At the r2SCAN+rVV10 with HSE06 band edges level, the AlAs(110) [F-43m]/InN(11-20) [P6_3mc] heterointerface shows a valence band offset of AlAs with respect to InN of 0.77 eV and a conduction band offset of AlAs with respect to InN of 2.06 eV. At the DFT (r2SCAN) level, BVO (space group Pnna) shows a volume of 13 Å³/atom. In experiments on BiVO4 (Pbcn), the volume is 13.44 Å³/atom (diffraction). At the optB88-vdW level, intermetallic Ba2Ag6SnPb (space group Amm2) shows a density of states within about 0.4 eV of the Fermi energy of 0.456 states/eV per atom. At the DFT (r2SCAN) level, BaPdAg2 (space group Cmcm) shows a R at λ = 450 nm of 42 %, a R at λ = 550 nm of 45 %, a R at λ = 633 nm of 50 % and a R at λ = 650 nm of 51 %. According to DFT (PBEsol), a neutral Al vacancy (site 1 of 5) in GaAl5P3As3 (space group Pmm2) (24-atom cell) (remark: doubtful) has a net spin magnetization integrated over the cell of 0.104 μ_B and a largest single-site spin moment (m_max) of 0.010 μ_B. At the G₀W₀@HSE06 level, the barium indium selenide Ba2In2Se5 (space group Pbca) (on the r2SCAN+rVV10 structure) shows a theoretical direct band gap of 3.04 eV. According to DFT (r2SCAN), MgHgZn2Se4 (space group P-4m2) (-1.5% biaxial strain in the (001) plane) (remark: without LO-TO splitting) has a maximum zone-center phonon frequency (no LO-TO splitting) of 328 cm^-1. At the LAK level, tantala (space group C2/m) shows a theoretical smallest valence-to-conduction band gap at the same k-point of 4.103 eV. In experiments on Ta2O5 (Amm2), the band gap is 4.0 eV (powder, diffuse reflectance).